Computed values

Within RPBE, Bi2ZnB2O7 (space group Pba2) is found to have an ε_∞ of 4.49.
Within DFT-r2SCAN, LiMgVO4 (space group #63) is found to have an ε_∞ of 3.41, an ionic dielectric constant of 5.51, a real part of the refractive index of 1.85, a linear birefringence of 0.021, a sub-gap reflectivity R of 0.089 and a high-frequency polarizability α_∞ of 7.97 Å³ per formula unit.
Within DFT-r2SCAN, MgAu2O4 (space group #88) (remark: has imaginary modes) is found to have an ε_∞ of 6.78, a real part of the refractive index of 2.60, a linear birefringence of 0.323, a sub-gap reflectivity R of 0.198, a high-frequency polarizability α_∞ of 13.0 Å³ per formula unit and a highest longitudinal-optic (LO) polar mode frequency of 675 cm⁻¹.
Within r2SCAN+U and HSE06, BaLa2Cr2TiO9 (space group #65) is found to have an ε_∞ of 5.20, an ionic dielectric constant of 60.9, a real part of the refractive index of 2.28, a linear birefringence of 0.026, a sub-gap reflectivity R of 0.152 and a high-frequency polarizability α_∞ of 25.1 Å³ per formula unit.
Al2SnO5 (space group Cmcm) was studied in DFT-r2SCAN, where its ε_∞ equals 3.25, its ionic dielectric constant equals 12.4, its real part of the refractive index equals 1.80, its linear birefringence equals 0.097, its sub-gap reflectivity R equals 0.082 and its high-frequency polarizability α_∞ equals 8.95 Å³ per formula unit.
Within r2SCAN and r2SCAN+rVV10, AsS2 (space group P-1) is found to have an ε_∞ of 7.91, an ionic dielectric constant of 10.8, a real part of the refractive index of 2.81, a linear birefringence of 0.908, a sub-gap reflectivity R of 0.226 and a high-frequency polarizability α_∞ of 12.1 Å³ per formula unit.
Within DFT-HSE06, GeP2Se6 (space group #146) is found to have an ε_∞ of 8.51, a real part of the refractive index of 2.92, a linear birefringence of 0.626, a sub-gap reflectivity R of 0.240 and a high-frequency polarizability α_∞ of 38.1 Å³ per formula unit.
RbHSeO4 (space group #1) was studied in DFT-r2SCAN, where its ε_∞ equals 2.37, its ionic dielectric constant equals 3.54, its real part of the refractive index equals 1.54, its linear birefringence equals 0.059, its sub-gap reflectivity R equals 0.045 and its high-frequency polarizability α_∞ equals 8.42 Å³ per formula unit.
Within r2SCAN and r2SCAN+rVV10, ε-GaSe is found to have an ε_∞ of 6.86, an ionic dielectric constant of 2.11, a real part of the refractive index of 2.62, a linear birefringence of 0.332, a sub-gap reflectivity R of 0.200 and a high-frequency polarizability α_∞ of 7.74 Å³ per formula unit. Experimentally, GaSe (P-6m2) has an electronic permittivity of 6.73 (ε, in the basal plane, infrared reflectivity), a refractive index of 2.993 (at 630 nm, in the basal plane, quoted from Abdullaev 1975) and a size of the birefringence of 0.34 (hexagonal, P-6m2, approximate).
Within r2SCAN and r2SCAN+rVV10, Bi4TeS5 (space group #12) is found to have an ε_∞ of 17.4, a real part of the refractive index of 4.17, a linear birefringence of 1.054, a sub-gap reflectivity R of 0.376, a high-frequency polarizability α_∞ of 59.7 Å³ per formula unit and a highest longitudinal-optic (LO) polar mode frequency of 283 cm⁻¹.
Within DFT-HSE06, BaMnF4 (space group #36) is found to have an ε_∞ of 2.29, a real part of the refractive index of 1.51, a linear birefringence of 0.034, a sub-gap reflectivity R of 0.042 and a high-frequency polarizability α_∞ of 6.85 Å³ per formula unit. In experiments on BaMnF4 (Cmc21), the refractive index is 1.48 (at 589 nm, least principal value).
Ba2SnS3F2 (space group #62) was studied in DFT-r2SCAN, where its ε_∞ equals 4.05, its ionic dielectric constant equals 5.47, its real part of the refractive index equals 2.01, its linear birefringence equals 0.104, its sub-gap reflectivity R equals 0.113 and its high-frequency polarizability α_∞ equals 23.1 Å³ per formula unit.